DFT results

Formula & Symmetry & System & Functional & Remark & Average volume per atom [Å³ per atom] & measured \\
\hline
wurtzite gallium phosphide & - & - & LDA & - & 20 & GaP (F-43m): volume = 20.24 Å³/atom (diffraction) \\
Hf2ZrIr6Pt3 & C2/m & +0.75% biaxial strain in the (001) plane & MS-B86bl & - & 15 & - \\
Re3Al2Si4 & C2 & - & r2SCAN & - & 13 & - \\
orthorhombic iron disilicide & - & - & r2SCAN & - & 12 & volume = 12.54 Å³/atom (diffraction) \\
C2H6Cl5TaTe & Cmc21, No. 36 & at 1 GPa & HSE06+D3(BJ) & - & 16 & C2H6Cl5TaTe (Cmc21) at ambient pressure: volume = 17.25 Å³/atom (100 K, diffraction) \\
sulvanite-type copper vanadium selenide & - & started as Cmm2 & PBEsol & - & 21 & - \\
Br6Ga2Sn & R3, No. 146 & - & r2SCAN+rVV10 & - & 32 & - \\
CaHSbZn & P4/nmm, No. 129 & - & r2SCAN+rVV10 & - & 19 & - \\
ordered Sn1.5SiGe0.5N4 & Cm, No. 8 & at 10 GPa & PBEsol & - & 11 & - \\
AsCuHfSi & P4/nmm, No. 129 & - & r2SCAN & - & 16 & - \\
C54 titanium digermanide & - & - & LDA & - & 15 & volume = 15.97 Å³/atom (diffraction) \\
CsTlLi2Br4 & I-42m & - & LDA & doubtful & 29 & - \\